{"formula": "2H delafossite AgAlO₂", "xc": "r²SCAN", "softest optical mode frequency at q = 0 (negative if unstable) [cm-1]": 47.49, "direction-averaged CLTE at 300 K [10⁻⁶/K]": 6.809, "basal-plane linear expansion coefficient α⊥ at 300 K [10⁻⁶/K]": 8.369, "c-axis coefficient of thermal expansion (CTE) at 300 K [10⁻⁶/K]": 3.689, "mean Gruneisen parameter ⟨γ⟩ (300 K)": 1.294, "constant-pressure heat capacity at 300 K [J/(mol K)]": 73.28}
{"formula": "rhombohedral B₂V", "sg": "R3̄m", "xc": "r²SCAN", "softest optical mode frequency at q = 0 (negative if unstable) [cm-1]": 389.0, "direction-averaged CLTE at 300 K [10⁻⁶/K]": 4.996, "basal-plane linear expansion coefficient α⊥ at 300 K [10⁻⁶/K]": 4.942, "c-axis coefficient of thermal expansion (CTE) at 300 K [10⁻⁶/K]": 5.102, "mean Gruneisen parameter ⟨γ⟩ (300 K)": 1.186, "constant-pressure heat capacity at 300 K [J/(mol K)]": 49.29, "experimental value": "B2V (AlB2 type, P6/mmm): linear thermal expansion coefficient = 7.5 10⁻⁶/K; B2V (P6/mmm): linear thermal expansion coefficient = 7.6 10⁻⁶/K, linear thermal expansion coefficient = 4.7 10⁻⁶/K (in the basal plane, 300 K, high-temperature X-ray powder diffraction), heat capacity = 47 J/(mol K) (298.15 K)"}
{"formula": "hexagonal AgCaSb", "sg": "P6₃mc", "xc": "r²SCAN", "softest optical mode frequency at q = 0 (negative if unstable) [cm-1]": 63.05, "direction-averaged CLTE at 300 K [10⁻⁶/K]": 22.80, "basal-plane linear expansion coefficient α⊥ at 300 K [10⁻⁶/K]": 7.666, "c-axis coefficient of thermal expansion (CTE) at 300 K [10⁻⁶/K]": 53.08, "mean Gruneisen parameter ⟨γ⟩ (300 K)": 2.224, "constant-pressure heat capacity at 300 K [J/(mol K)]": 75.90}
{"formula": "orthorhombic Al₄As₃Bi₂In", "sg": "Imm2", "xc": "GGA-PBEsol", "softest optical mode frequency at q = 0 (negative if unstable) [cm-1]": 32.18, "direction-averaged CLTE at 300 K [10⁻⁶/K]": 3.348, "mean Gruneisen parameter ⟨γ⟩ (300 K)": 0.400, "constant-pressure heat capacity at 300 K [J/(mol K)]": 229.7, "S(298.15 K) [J/(mol K)]": 355.5}
{"formula": "monoclinic P₂Pd", "sg": "C2/c", "xc": "GGA-PBEsol", "softest optical mode frequency at q = 0 (negative if unstable) [cm-1]": 118.0, "direction-averaged CLTE at 300 K [10⁻⁶/K]": 4.715, "mean Gruneisen parameter ⟨γ⟩ (300 K)": 0.701, "constant-pressure heat capacity at 300 K [J/(mol K)]": 63.33, "S(298.15 K) [J/(mol K)]": 69.60}
{"formula": "orthorhombic ordered Sc₀.₅In₀.₂₅Al₀.₂₅N", "sg": "Cmmm", "xc": "r²SCAN", "softest optical mode frequency at q = 0 (negative if unstable) [cm-1]": 140.2, "direction-averaged CLTE at 300 K [10⁻⁶/K]": 9.196, "mean Gruneisen parameter ⟨γ⟩ (300 K)": 2.032, "constant-pressure heat capacity at 300 K [J/(mol K)]": 38.96, "S(298.15 K) [J/(mol K)]": 34.30}
{"formula": "tetragonal Al₃Nb", "sg": "P4/mmm", "xc": "r²SCAN", "softest optical mode frequency at q = 0 (negative if unstable) [cm-1]": 102.1, "direction-averaged CLTE at 300 K [10⁻⁶/K]": 11.20, "basal-plane linear expansion coefficient α⊥ at 300 K [10⁻⁶/K]": 11.68, "c-axis coefficient of thermal expansion (CTE) at 300 K [10⁻⁶/K]": 10.25, "mean Gruneisen parameter ⟨γ⟩ (300 K)": 1.671, "constant-pressure heat capacity at 300 K [J/(mol K)]": 92.64}
{"formula": "SrGa2P2", "sg": "P63/mmc", "xc": "PET-OMAD-S (machine-learned potential)", "softest optical mode frequency at q = 0 (negative if unstable) [cm-1]": 50.46, "direction-averaged CLTE at 300 K [10⁻⁶/K]": 14.25, "basal-plane linear expansion coefficient α⊥ at 300 K [10⁻⁶/K]": 9.309, "c-axis coefficient of thermal expansion (CTE) at 300 K [10⁻⁶/K]": 24.14, "mean Gruneisen parameter ⟨γ⟩ (300 K)": 1.474, "constant-pressure heat capacity at 300 K [J/(mol K)]": 117.05}
{"formula": "tetragonal Au₃Pt", "sg": "P4/mmm", "xc": "r²SCAN", "softest optical mode frequency at q = 0 (negative if unstable) [cm-1]": 58.39, "direction-averaged CLTE at 300 K [10⁻⁶/K]": 14.52, "mean Gruneisen parameter ⟨γ⟩ (300 K)": 3.200, "constant-pressure heat capacity at 300 K [J/(mol K)]": 103.12, "S(298.15 K) [J/(mol K)]": 189.04}
{"formula": "tetragonal ordered Mg₀.₈Cd₀.₂S", "sg": "I4̄m2", "xc": "PET-OMAD-S (machine-learned potential)", "softest optical mode frequency at q = 0 (negative if unstable) [cm-1]": 51.99, "direction-averaged CLTE at 300 K [10⁻⁶/K]": 3.979, "mean Gruneisen parameter ⟨γ⟩ (300 K)": 0.421, "constant-pressure heat capacity at 300 K [J/(mol K)]": 44.58, "S(298.15 K) [J/(mol K)]": 58.32}
{"formula": "trigonal AlN₃Sc₂", "sg": "P3̄m1", "xc": "r²SCAN", "softest optical mode frequency at q = 0 (negative if unstable) [cm-1]": 186.3, "direction-averaged CLTE at 300 K [10⁻⁶/K]": 7.667, "basal-plane linear expansion coefficient α⊥ at 300 K [10⁻⁶/K]": 7.588, "c-axis coefficient of thermal expansion (CTE) at 300 K [10⁻⁶/K]": 7.824, "mean Gruneisen parameter ⟨γ⟩ (300 K)": 1.813, "constant-pressure heat capacity at 300 K [J/(mol K)]": 109.98}
{"formula": "tetragonal ordered Hf₀.₅Zr₀.₅Ge", "sg": "P4/mmm", "xc": "PET-OMAD-S (machine-learned potential)", "softest optical mode frequency at q = 0 (negative if unstable) [cm-1]": 76.03, "direction-averaged CLTE at 300 K [10⁻⁶/K]": 9.050, "basal-plane linear expansion coefficient α⊥ at 300 K [10⁻⁶/K]": 9.020, "c-axis coefficient of thermal expansion (CTE) at 300 K [10⁻⁶/K]": 9.111, "mean Gruneisen parameter ⟨γ⟩ (300 K)": 1.576, "constant-pressure heat capacity at 300 K [J/(mol K)]": 47.62}